## Ag2CdSiSe3S in #8
r2SCAN+rVV10 and r2SCAN results
remark: signs depend on the cell's orientation
piezo constant e31: -0.22 C/m2
piezo constant e32: 0.28 C/m2
piezo constant e33: 0.02 C/m2
piezo constant e35: -0.01 C/m2

## dysprosium oxymolybdate in #15
r2SCAN meta-GGA results
conduction-band effective mass: 10.00 m_0

## Ta2NbWMo2 in Cmmm
DFT (PBEsol) results
wavenumber of the lowest-lying optical phonon at the Brillouin zone centre (negative if imaginary): 118.7 1/cm
λep: 0.258
electron mean free path at 300 K: 16.29 nm

## BaSi7P10 in #1, temp. 600 K
r2SCAN meta-GGA results
κph ∥ a: 2.5 W/(m·K)
κL,b: 2.2 W/(m·K)
c-axis phonon thermal conductivity kph: 2.2 W/(m·K)

## LiFeRh4Al6 in #164
r2SCAN meta-GGA results
density ρ: 6.69 g/cm^3
energy relative to competing phases: 19 meV per atom
E_coh: 4.99 eV per atom
density of states at the Fermi level: 0.20 per eV per atom

## CrCu2 in #139
BLYP results
average DOS within approximately ±0.4 eV of the Fermi level: 0.581 states/eV per atom
maximum local spin moment: 3.228 μ_B

## hexagonal WSi2 in P6222, +1% uniaxial strain along [1-100]
r2SCAN meta-GGA results
wavenumber of the lowest-lying optical phonon at the Brillouin zone centre (negative if imaginary): 158.9 1/cm

## NbRh6Ir2 in C2/m
r2SCAN meta-GGA results
bare plasma frequency ωpl: 4.50 eV
Fermi velocity vF (rms): 3.20 ×10⁵ m/s
ρ0 × λ: 8.83 ×10⁻¹⁶ Ω m²
lowest Drude plasma frequency: 3.94 eV
largest principal plasma frequency: 4.96 eV
ρλ product along the best axis: 7.32 ×10⁻¹⁶ Ω m²

## K4InCl5 in #12
r2SCAN+rVV10 results
elastic tensor component C46: -6.6 GPa

## YCuSnSeS2 in #63
r2SCAN meta-GGA results
average volume per atom: 22 A^3/atom

## RbSrCuF6 in #74
r2SCAN meta-GGA results
energy above the ground-state hull: 21 meV per atom
E_coh: 4.16 eV per atom
density ρ: 4.00 g/cm^3

## Sc2Zr5In in #38
r2SCAN meta-GGA results
occupation n_5p per In atom: 2.6
occupied In 5p band center relative to the Fermi level: -2.11 eV

## Th4ZnGa3 in #38, (211)-oriented surface
r2SCAN meta-GGA results
surface energy per unit area: 1.2 J/m2

## NbIrNiAl in #131
PET-OMat-S (machine-learned potential) results
elastic constant C11: 324.5 GPa
elastic constant C12: 107.4 GPa
elastic constant C13: 148.8 GPa
elastic constant C33: 307.3 GPa
elastic constant C44: 73.18 GPa

## Zn2Ge3O8 in #212
r2SCAN meta-GGA results
calculated smallest direct gap: 3.29 eV

## CaAl3AmO7 in #4
r2SCAN meta-GGA results
energy above the ground-state hull: 20 meV per atom
E_coh: 6.22 eV per atom
density ρ: 5.14 g/cm^3
energy of formation including the spin-orbit interaction: -3.311 eV per atom

## LaAu2Sn in #225
r2SCAN meta-GGA results
λ at the reflectance dip: 440 nm
reflectance at the dip minimum: 37 %

## cobalt monosilicide in #12
r2SCAN meta-GGA results
shear elastic modulus: 121 GPa
Young's modulus (Y): 309 GPa
Poisson's ratio ν: 0.28
density ρ: 6.82 g/cm^3
bulk modulus: 229 GPa
universal anisotropy index (5G_V/GR + KV/KR − 6): 0.32
measured: CoSi (FeSi type, P213): density = 6.506 g/cm³; CoSi (P213): bulk modulus = 207 GPa

## Nb2AuC in R-3m
r2SCAN meta-GGA results
mean Bader effective charge QB of Nb: 1.46 e
mean Bader effective charge QB of Au: -1.01 e
mean Bader effective charge QB of C: -1.91 e

## VCr2Ir3 in #65
r2SCAN meta-GGA results
logarithmic derivative of the magnetic moment with respect to volume: 1.50
bulk modulus: 258 GPa

## Rh2PtSn in #123, neutral Rh vacancy (VRh), 32 atoms/cell
DFT (PBEsol) results
average DOS within approximately ±0.4 eV of the Fermi level: 0.889 states/eV per atom

## CdC10N2H8I2 in #65, p-type conduction
r2SCAN+SOC results
peak τ-scaled power factor σS²/τ at 300 K: 14 ×10¹⁰ W/(m K² s)
peak τ-scaled power factor σS²/τ at 600 K: 19 ×10¹⁰ W/(m K² s)
peak τ-scaled power factor σS²/τ at 900 K: 21 ×10¹⁰ W/(m K² s)

## Ba2Ti3Ta4O18 in #14
r2SCAN shifted to the HSE06 gap results
long-wavelength limit of the optical refractive index n∞: 2.13
electronic contribution to the dielectric constant: 4.55
real refractive index (589 nm): 2.19
birefringence Δn at long wavelengths: 0.052
589 nm birefringence: 0.056
Abbe coefficient: 28

## La2NiAlO6 in #12
r2SCAN+U results
average atomic basin volume of lanthanum from Bader analysis: 16.8 Å3
average atomic basin volume of nickel from Bader analysis: 7.2 Å3
average atomic basin volume of aluminum from Bader analysis: 3.1 Å3
average atomic basin volume of oxygen from Bader analysis: 11.4 Å3

## barium zinc oxide in #152, O self-interstitial (O_i)
r2SCAN with HSE06 band edges results
FWHM at 300 K of the luminescence from electron capture by a centre of charge -1: 0.50 eV

## C18H13BrN2O2 in #7
r2SCAN+rVV10 results
effective hole mass parallel to b: 1.8 m_0
hole mass along the a-axis: 4.9 m_0

## La2MgZn3Ge4 in P-4m2
r2SCAN meta-GGA results
Zn–Ge nearest-neighbor distance: 2.46 Å
Mg–Ge nearest-neighbor distance: 2.67 Å
La–Ge nearest-neighbor distance: 3.27 Å

## MgCuInSn in #156
r2SCAN meta-GGA results
electron-phonon resistivity at 300 K: 15 uOhm cm

## Ag2CuFeO4 in #10
r2SCAN+U results
elastic tensor component C44: 11.9 GPa
elastic tensor component C55: 11.8 GPa
elastic tensor component C66: 67.3 GPa
elastic tensor component C15: 0.3 GPa
elastic tensor component C25: 0.1 GPa
elastic tensor component C35: 0.3 GPa

## orthorhombic barium silicide in #62, (100)-oriented surface, outermost layer Ba, subsurface Si, from the bulk band edges
r2SCAN meta-GGA results
surface ionisation energy: 2.9 eV

## Mn2NiSi in #139
DFT (PBEsol) results
average volume per atom: 11 A^3/atom

## TaFeB3 in #63
r2SCAN meta-GGA results
remark: metallic, and in good metals electrons carry most of the heat
bulk/shear modulus ratio: 1.27
vl: 7.35 km s⁻¹
transverse speed of sound: 4.56 km s⁻¹
mean acoustic wave velocity: 5.03 km s⁻¹
Debye temperature θD: 726 K
glass limit of κ_lat: 2.2 W/(m·K)